DFT results

r2SCAN+rVV10 run on BiGa2As in P-4m2 finished: band centre from the Fermi level (filled shells, Bi 6p) = -2.94 eV, electrons per atom (filled shells, As 4s) = 1.5, band centre from the Fermi level (filled shells, As 4s) = -11.56 eV, electrons per atom (filled shells, As 4p) = 3.6, band centre from the Fermi level (filled shells, As 4p) = -3.68 eV
DFT (r2SCAN) run on Co2Hf2Sc in P4/mbm finished: volume = 17.2 Å³/atom
r2SCAN+rVV10 run on La5AgTe4 in Immm finished: field gradient Vzz (Ag) = -11.5 ×10²¹ V/m², field gradient's asymmetry (Ag) = 0.57
DFT-PBEsol run on In2Ti6N in Fm-3m finished: density of states within about 0.2 eV of the Fermi level = 1.469 states/eV per atom, elastic constant C11 = 136.3 GPa, elastic constant C12 = 141.3 GPa, elastic constant C44 = 79.67 GPa
DFT (r2SCAN) run on AgRh3Ir2 in P3m1, +1.5% [0001] uniaxial strain, lateral dimensions fixed finished: mean distance to the nearest neighbour = 2.690 Å, shortest distance from Rh to its first shell of neighbours = 2.673 Å, longest distance from Rh to its first shell of neighbours = 2.918 Å
PBE+U run on CrTa2Ba3O9 in C2/m finished: formation energy = -3.28 eV/atom
DFT (r2SCAN) run on CoCr2Se4 in C2/m, (100) surface, ending in Cr over Se, from the bulk band edges finished: surface ionization energy = 6.39 eV
WC run on MnCoAl in I4mm finished: density of states within about 0.2 eV of the Fermi level = 0.970 states/eV per atom, mean Fermi velocity = 2.037 10⁵ m/s, spin polarisation near the Fermi level = 38.14 %, largest spin moment on one atom = 1.972 μB
DFT (r2SCAN) run on β-TaBiO4 finished: volume = 13.6 Å³/atom; vs experiment: TaBiO4 (Pnna): volume 13.72 Å³/atom (diffraction)
DFT (r2SCAN) run on SnK2O3 in Pnma finished: electron Frohlich coupling = 2.58, electron polaron binding = 119 meV, electron polaron mass = 0.74 m_e, mean longitudinal polar phonon = 45 meV
DFT (r2SCAN) run on TiGeO4 in Cmmm, ε_[001] = +0.75%, uniaxial finished: lowest optical phonon at the zone centre (negative if imaginary) = 138.2 cm⁻¹, mean lattice thermal conductivity at 300 K = 22.08 W/(m K), mean lattice thermal conductivity at 300 K with a single isotope of each element = 22.48 W/(m K)
DFT (r2SCAN) run on Sc8C3O in R-3m finished: field gradient Vzz (C) = 0.70 ×10²¹ V/m², field gradient's asymmetry (C) = 0.60, field gradient Vzz (O) = 0.64 ×10²¹ V/m², field gradient's asymmetry (O) = 0.00, quadrupole coupling size (O) = 0.399 MHz, highest NQR line (O) = 0.120 MHz
hybrid DFT (HSE06) run on C14H11BrN2O4 in P-1 finished: calculated least direct gap = 2.60 eV, calculated band gap with spin-orbit coupling = 2.58 eV
r2SCAN with spin–orbit coupling run on Cr4LaN4 in I4/m finished: orbital moments (spins along a, Cr) = -0.017 μB
DFT (r2SCAN) run on InLaS3 in Pnma finished: elastic constant (C44) = 45.4 GPa, elastic constant (C55) = 38.9 GPa, elastic constant (C66) = 41.3 GPa
DFT (r2SCAN) run on Al7V3 in C2/m finished: nearest neighbours (V–Al) = 2.65 Å, nearest neighbours (Al–Al) = 2.66 Å
r2SCAN+rVV10 with HSE06 band edges run on Ba2TeSe2 in I4/mmm, point defect H(i), defect formation energy minimized over growth conditions finished: formation energy with Fermi level in mid gap = 1.76 eV
r2SCAN+U run on MgNi2O3 in Immm, at 300 K finished: lattice thermal conductivity within one 100 nm grain (a) = 16 W/(m K), lattice thermal conductivity within one 100 nm grain (b) = 14 W/(m K), lattice thermal conductivity within one 100 nm grain (c) = 11 W/(m K)
r2SCAN+rVV10 run on C9H18S2Te in P21 finished: elastic constant (C46) = 3.3 GPa
DFT (r2SCAN) run on MgLaSi in P4/nmm finished: states at the Fermi level = 0.28 per eV per atom
DFT (r2SCAN) run on Al4Ni5Fe in P4/mmm finished: wavelength (dip in reflectance) = 560 nm, reflectance (dip in reflectance) = 41 %
r2SCAN+rVV10 run on Ca3Se2S in Immm, at 600 K finished: lattice thermal conductivity = 5.4 W/(m K), isotopically pure lattice thermal conductivity = 5.5 W/(m K), lattice thermal conductivity in 100 nm grains = 3.6 W/(m K), lattice thermal diffusivity = 3.3 mm²/s, isochoric heat capacity = 1.65 MJ/(m³ K), heat capacity weighted anharmonic linewidth percent of frequency = 2.2
r2SCAN+U run on Sm2CoS2O14Te2 in P-1 finished: rms displacement at 298 K (Sm, a) = 0.087 Å, rms displacement at 298 K (Sm, b) = 0.085 Å, rms displacement at 298 K (Sm, c) = 0.084 Å, rms displacement at 298 K (Co, a) = 0.084 Å, rms displacement at 298 K (Co, b) = 0.095 Å, rms displacement at 298 K (Co, c) = 0.084 Å
DFT (r2SCAN) run on Pd2AgAl in P4/mmm finished: interband ε2 (3 eV) = 7.5, interband ε2 (5 eV) = 5.1
r2SCAN with spin–orbit coupling run on Y3BiO6 in Cmc21 finished: undoped conductivity over relaxation time (900 K) = 7.9e-05 ×10¹⁸ per Ω m s
DFT-PBEsol run on ZnVHf in P4/nmm finished: lowest optical phonon at the zone centre (negative if imaginary) = 81.16 cm⁻¹
PET-OMat-S (machine-learned potential) run on PdNiK4Te4 in C2/m finished: transverse speed of sound in a polycrystal = 1.516 km/s, elastic Debye temperature = 158.0 K
DFT (r2SCAN) run on Ni2Sc5Y in Cmcm finished: field gradient Vzz (Y) = -1.80 ×10²¹ V/m², field gradient's asymmetry (Y) = 0.93, field gradient Vzz (Ni) = -6.83 ×10²¹ V/m², field gradient's asymmetry (Ni) = 0.95, quadrupole coupling size (Ni) = 26.7 MHz, highest NQR line (Ni) = 15.3 MHz
PBEsol+DMFT run on Ni2MoMgC in P4/mmm, using the MgFeNi2C cell parameters finished: largest lasting moment of a d shell in the paramagnet = 0.590 μB, largest instantaneous moment of a d shell = 1.752 μB
r2SCAN+U run on PuMgTlCl6 in P-31c finished: other spins edge below the valence band top = 1.04 eV, other spins edge above the conduction band bottom = 1.68 eV
DFT (r2SCAN) run on VFe3Si4 in R3 finished: formation energy = -0.27 eV/atom
DFT (r2SCAN) run on pyrochlore Zr2La2O7, La(3d) photoemission peak, reference: fcc lanthanum, in space group 225 finished: initial state part of the shift = -3.50 eV